First-principles data

r2SCAN predicts that YRuRh2Ga4 (space group No. 166) has a Drude plasma frequency of 3.90 eV, an rms electron group velocity at EF of 5.44 ×10⁵ m/s, a product of electrical resistivity ρ and carrier mean free path λ of 18.2 ×10⁻¹⁶ Ω m², a minimum plasma frequency of 1.93 eV, a largest intraband plasma frequency of 4.58 eV and a resistivity–mean free path product along the best axis of 13.2 ×10⁻¹⁶ Ω m².
r2SCAN predicts that Cs4SrNp3O12 (space group No. 229) has a computed electronic band gap of 1.7 eV.
r2SCAN gives Y2RhIrGa (space group No. 44) a Drude plasma frequency of 3.52 eV, an rms electron group velocity at EF of 4.35 ×10⁵ m/s, a product of electrical resistivity ρ and carrier mean free path λ of 19.3 ×10⁻¹⁶ Ω m², a minimum plasma frequency of 2.37 eV, a largest intraband plasma frequency of 4.88 eV and a resistivity–mean free path product along the best axis of 11.5 ×10⁻¹⁶ Ω m².
HSE06 predicts that LaTlSeTe (space group No. 187) has an E_form of -1.5 eV/atom.
r2SCAN+rVV10 gives P63/mmc Hf2S(0001)/P-3c1 Mg4Nb2O9(0001) (remark: this method failed a lab check: work of separation) a work of separation per unit area of 2.63 J/m2.
r2SCAN gives KPdSe (space group No. 14) a mass per unit volume of 4.53 g/cm3, a signed distance to the hull of all other phases (positive above) of 92 meV/atom and a cohesive energy of 3.28 eV/atom.
r2SCAN gives Tl2InTaS5 (space group P21) a V/N of 24 Å³/atom.
r2SCAN+rVV10 predicts that Sr3Ir (space group No. 63) has an energy barrier for interlayer sliding of 12.39 meV/Å^2 and a barrier height for layer gliding (at the higher-barrier gap where there are two) of 12.39 meV/Å^2.
r2SCAN+D3(BJ) gives Ca3SbBr3 (space group Pm-3m) an ε∞ (isotropic average) of 4.617, a mean long-wavelength refractive index of 2.149 and a double refraction (ne − no) of 0.000.
a model fitted to full electron-phonon transport (PBEsol, on bands fitted to HSE06's) predicts that chalcopyrite cadmium germanium diphosphide (carriers: electrons) has a peak directionally averaged thermoelectric power factor for electrons, predicted by a model fit to full matrix elements of 17 μW/(cm K²).
r2SCAN predicts that the (10-12) surface of Ti2GeN (space group P63/mmc) has a surface formation energy of 1.8 J/m2.
r2SCAN+rVV10 predicts that Sr2CaYTe4 (space group No. 10) has an unscreened Drude plasma energy of 2.99 eV, a lowest unscreened intraband plasma energy over electric-field directions of 2.85 eV, a lowest plasmon energy of 1.26 eV, an extent of the optically clear region above the plasmon energy of 1.68 eV, a total solar absorptance of an opaque surface of 74 % and a fraction of daylight transmitted by a 10-nm-thick film of 88 %.
LDA gives Ti2WFe3 (space group No. 123) a net magnetic moment μ of 0.3 μ_B/atom.
PET-OMat-S (machine-learned potential) gives Ga3AlSb2As2 (space group No. 42) an E_form of -0.2 eV/atom.
HSE06 predicts that interstitial tin in CaSnO3 (calcium metastannate) (space group No. 62) (remark: further charges may be stable) has a transition level (4+/2+) above Ev of 2.34 eV, a transition level (4+/2+) below Ec of 1.85 eV, a double donor level (2+/+) above Ev of 4.10 eV, a double donor level (2+/+) below Ec of 0.09 eV, a donor level (+/0) above Ev of 4.16 eV and a donor ionization energy (+/0) of 0.02 eV.
HSE06 gives a neutral magnesium-on-silicon antisite defect (site 2 of 3) in Mg3GeSi4N8 (space group No. 5) (32 atoms/cell) a computed maximum bandgap in the neighbourhood of the Fermi energy of 1.649 eV and a computed energy separation between the highest filled and lowest empty states of 1.649 eV.
r2SCAN+D3(BJ) gives N2S3O2 (space group C2/c) a lowest ω_opt(Γ) (< 0 if imaginary) of 35.45 1/cm.
HSE06 gives HfGeN2O (space group No. 107) a computed electronic band gap of 1.1 eV.
r2SCAN predicts that RbCO2N4 (space group No. 15) has a compression modulus of 21 GPa.
r2SCAN gives RbGeON (space group No. 29) a Rb 4p orbital occupancy per atom of 5.9, a Rb 4p-band center vs. VBM (occupied states) of -9.74 eV, a Ge 4s orbital occupancy per atom of 0.7, a Ge 4s-band center vs. VBM (occupied states) of -8.16 eV, a Ge 4p orbital occupancy per atom of 1.2 and a Ge 4p-band center vs. VBM (occupied states) of -3.86 eV.
r2SCAN and r2SCAN+rVV10 predicts that LaGaSe2 (space group No. 6) (remark: signs depend on the cell's orientation) has a purely electronic Pockels coefficient r11 of 1.12 pm/V, a purely electronic Pockels coefficient r33 of 1.51 pm/V, a purely electronic Pockels coefficient r62 of 0.55 pm/V, a purely electronic Pockels coefficient r21 of 0.45 pm/V, a purely electronic Pockels coefficient r13 of -0.51 pm/V and a purely electronic Pockels coefficient r23 of -0.68 pm/V.
r2SCAN predicts that LiCaSb (space group No. 129) has a net magnetic moment μ of 0.0 μ_B/atom.
PBEsol gives Al4AsSb3 (space group No. 121) a conduction-band effective mass of 0.18 m_e.
r2SCAN+rVV10 predicts that TlInGeCl6 (space group No. 149) has a conduction-band effective mass of 1.20 m_e.
r2SCAN gives Y8Cu3Si3S21 (space group P21) an energy above the hull (EAH) of 64 meV/atom, a cohesive energy of 5.03 eV/atom and a mass per unit volume of 3.76 g/cm3.
As measured, K2Te (Fm-3m) has a = 8.15 Å (fluorite, X-ray diffraction). rVV10 gives antifluorite dipotassium telluride a unit-cell parameter a of 8.144 Å.
HSE06 gives gallogermanate iodide sodalite (Na4Ga3Ge3O12I) a computed electronic band gap of 4.3 eV.
r2SCAN gives La2Cu2Sn (space group No. 65) an unscreened Drude plasma energy of 3.65 eV, a lowest unscreened intraband plasma energy over electric-field directions of 2.96 eV, a lowest plasmon energy of 12.17 eV, a total solar absorptance of an opaque surface of 42 %, a fraction of daylight transmitted by a 10-nm-thick film of 28 % and a width of the hyperbolic region of 0.00 eV.
r2SCAN predicts that Mn6FeSnN2 (space group No. 123) has a shear elastic modulus of 74.4 GPa, a Young's modulus of elasticity of 186 GPa, a Poisson's coefficient ν of 0.25, a mass per unit volume of 6.86 g/cm3, a B of 125 GPa and a universal anisotropy of 0.02.
When unstrained CsIn3 (I-4m2) is measured, the volume is 34.77 Å³/atom (diffraction). PBEsol gives CsIn3 (space group No. 119) (-1% uniaxial deformation along [001]) a V/N of 34 Å³/atom.
r2SCAN gives MgZn3Se4 (space group I-42m) a m*_DOS,e of 0.15 m_e, a valence-band DOS effective mass of 2.37 m_e, a minimum interband spacing to the next-higher band over near-edge electron states of 1.19 eV, a minimum directional electron effective mass of 0.16 m_e, an effective electron mass mn* in the direction of largest mass of 0.16 m_e and an energy of the lowest opposite-spin conduction state above the conduction band minimum of 0.00 eV.
PBEsol+DMFT predicts that AlNi4Sb (space group No. 216) (at the lattice parameters of MgNi4Sb) has a largest paramagnetic-state d-shell local moment at long times of 0.118 μB, a maximum instantaneous local moment of a d shell of 1.011 μB and a quasiparticle mass renormalisation of 1.617.